Computed values

| Formula | Symmetry | Case | Theory | Remark | Result | measured |
|---|---|---|---|---|---|---|
| Y2BiAs | R-3m, rhombohedral | - | r2SCAN+rVV10 | - | density ρ 6.95 g/cm³; energy above the lowest-energy combination of other phases 29 meV per atom; crystal binding energy relative to isolated atoms 5.03 eV/atom; density of states at the Fermi energy 0.13 per eV per atom | - |
| Rb2Hg3PbBi4 | P4mm | - | r2SCAN+rVV10 | - | formation enthalpy -0.18 eV/atom | - |
| Pb2BiO2(PO4) | Pnma, orthorhombic | - | r2SCAN | - | density ρ 7.64 g/cm³; energy above the lowest-energy combination of other phases 27 meV per atom; crystal binding energy relative to isolated atoms 4.61 eV/atom | - |
| FeSe | P4/nmm, tetragonal | two-dimensional (2D) nanosheet, N = 2 layers | rev-vdW-DF2 | doubtful | cleavage energy Ecl 0.39 J m-2 | - |
| corundum-type In2O3 | R-3c | - | PBEsol | doubtful | orientationally averaged electronic relative permittivity εr,∞ 5.154; long-wavelength index of refraction (isotropic average) 2.270 | In2O3 (Ia-3): electronic permittivity = 4.5, refractive index = 1.95 (at 1250 nm) |
| Ti3TaAl8 | Cm, monoclinic | neutral aluminum monovacancy (V(Al)) (site 1 of 5), 24-atom simulation cell | PBEsol | - | density of states within about 0.4 eV of the Fermi energy 0.519 states/eV per atom | - |
| wurtzite GaN | - | +0.75% (0001) biaxial strain | Stillinger-Weber (force field) | - | energy difference ΔE with respect to the unstrained lattice 1.645 meV per atom; ⟨σ∥⟩ (tension positive) 3.042 GPa | - |
| InTe-II | - | - | PBEsol | - | atomic volume 29.2 Å³/atom | volume = 29.22 Å³/atom (diffraction) |
| fcc Ir | Fm-3m | - | GFN1-xTB (tight binding) | - | arithmetic mean of the Voigt and Reuss shear moduli 109.2 GPa; Young's modulus (Voigt–Reuss–Hill average) 279.4 GPa; C11 349.9 GPa; C12 141.9 GPa; C44 112.7 GPa; Poisson's ratio (Voigt–Reuss–Hill average) 0.280 | shear modulus = 210 GPa (fcc, 293 K), Young's modulus = 517 GPa (polycrystal, annealed), C11 = 580 GPa (single crystal, 300 K), C12 = 242 GPa (single crystal, 300 K), C44 = 270 GPa (0 K), Poisson's ratio = 0.26 (fcc, 298 K, annealed) |
| Ca5HgBi3 | P63/mcm | - | r2SCAN+rVV10 | - | total magnetic moment per atom 0.00 μ_B/atom | - |
| TiAl | P-6m2, hexagonal | -1% (0001) biaxial strain | LDA | without LO-TO splitting | top zone-centre optical mode 349 cm⁻¹ | - |
| LiNiAsO4 | Imma, orthorhombic | - | r2SCAN | - | total magnetic moment per atom 0.00 μ_B/atom | - |
| MgScAlO4 | P21/m, monoclinic | - | r2SCAN | - | formation enthalpy -3.40 eV/atom | - |
| LaMnSbO | P4/nmm | - | r2SCAN+rVV10 | - | density ρ 6.47 g/cm³; energy above the lowest-energy combination of other phases -110 meV per atom; crystal binding energy relative to isolated atoms 5.38 eV/atom | - |
| SmHg2Ga2 | I4/mmm, tetragonal | - | PBEsol | 4f moments left out | total magnetic moment per atom 0.00 μ_B/atom | - |
| HfSeTe | P3m1, trigonal | two-dimensional (2D) nanosheet, 1L | PBE+D3(BJ) | - | cleavage energy Ecl 0.45 J m-2 | - |
| Nb3MoN4 | P-6m2, hexagonal | - | SevenNet-0 (machine-learned potential) | - | lowest ω_opt(Γ) (< 0 if imaginary) 63.80 cm⁻¹ | - |
| zinc blende AlN | - | carriers: holes | full matrix elements in PBEsol, on HSE06's bands | - | full-matrix-element hole mobility 26 cm2/V·s | - |
| Ti4Mo2CN | P-3m1, trigonal | - | SevenNet-0 (machine-learned potential) | doubtful: it relaxed to a cell whose proportions differ from the given one's by over 8% | lowest ω_opt(Γ) (< 0 if imaginary) 55.06 cm⁻¹ | - |
| YCo5 | P6/mmm, hexagonal | transition: Curie | PBE linear response | - | linear-response Curie–Weiss temperature ΘCW 1466 K; magnon band width W_mag (linear-response method) 813 meV | - |
| Sc2Ti3Te4 | C2/m | - | PBEsol | - | atomic volume 22.7 Å³/atom | - |
| rhombohedral LaAlO3 | - | external pressure of 9 GPa | PET-OMAD-S (machine-learned potential) | - | atomic volume 10.5 Å³/atom | LaAlO3 (R-3c) at ambient pressure: volume = 11.05 Å³/atom (diffraction) |
| NaNCO | R3m, rhombohedral | +0.5% (0001) biaxial strain | LDA | - | calculated band-gap energy 4.30 eV | - |
| Gd2PdAu | Fm-3m | - | PBE | - | density ρ 10.99 g/cm³; energy above the lowest-energy combination of other phases 47 meV per atom; crystal binding energy relative to isolated atoms 4.35 eV/atom; density of states at the Fermi energy 0.91 per eV per atom | - |
| Li7Pr2C | P4/nmm, tetragonal | - | r2SCAN+rVV10 | - | atomic volume 23.1 Å³/atom | - |
| NaAgO | I4/mmm | - | r2SCAN | - | density ρ 4.77 g/cm³; energy above the lowest-energy combination of other phases -37 meV per atom; crystal binding energy relative to isolated atoms 3.17 eV/atom | - |
| CuPt-type InGaP2 | - | - | r2SCAN+rVV10 | - | highest hole effective mass in any crystal direction 1.19 m0; energy separation to the next band at the valence band maximum 0.00 eV; smallest splitting between the lowest and next conduction bands near the conduction band minimum 0.98 eV; closest approach in energy of the top valence band to the next lower band around the VBM 0.00 eV; splitting between the spin-up and spin-down conduction band minima 0.00 eV; depth of the highest opposite-spin valence state below the valence band maximum 0.00 eV | - |
| Hg2SO4 | C2, monoclinic | - | r2SCAN+rVV10 | - | density ρ 6.87 g/cm³; energy above the lowest-energy combination of other phases 34 meV per atom; crystal binding energy relative to isolated atoms 3.32 eV/atom | - |
| HfO2 | P42/nmc, tetragonal | - | HSE06 | - | calculated minimum direct band gap 6.41 eV; density ρ 10.54 g/cm³; energy above the lowest-energy combination of other phases 50 meV per atom | HfO2 (monoclinic, P21/c): smallest direct gap = 5.61 eV (powder, 300 K, diffuse reflectance); HfO2 (phase not stated): density = 10.1 g/cm³ |
| cubic perovskite SrTiO3 | - | relaxed from Pmmm | PBEsol | - | orientationally averaged electronic relative permittivity εr,∞ 6.358; long-wavelength index of refraction (isotropic average) 2.522; extraordinary minus ordinary refractive index 0.000 | electronic permittivity = 5.2 (perovskite), refractive index = 2.38 (cubic perovskite, at 633 nm, 298 K); SrTiO3 (phase not stated): size of the birefringence = 0.001 (single crystal, 99% 18O-substituted, ferroelectric, approximate low-temperature maximum, zero field, rotating analyzer) |
| laitakarite (Bi4Se3) | - | neutral bismuth monovacancy (V(Bi)) (next to 6 Se), 28-atom simulation cell | r2SCAN+D3(BJ) | doubtful: the moment doesn't fit the electron count, so bands are partly filled on this k-mesh | net μ_spin per cell 0.556 μB; largest local magnetic moment (spin contribution) 0.064 μB | - |
| WO3 | I4/mcm | - | PBEsol | - | density ρ 6.93 g/cm³ | WO3 (monoclinic, P21/c): density = 7.2 g/cm³ |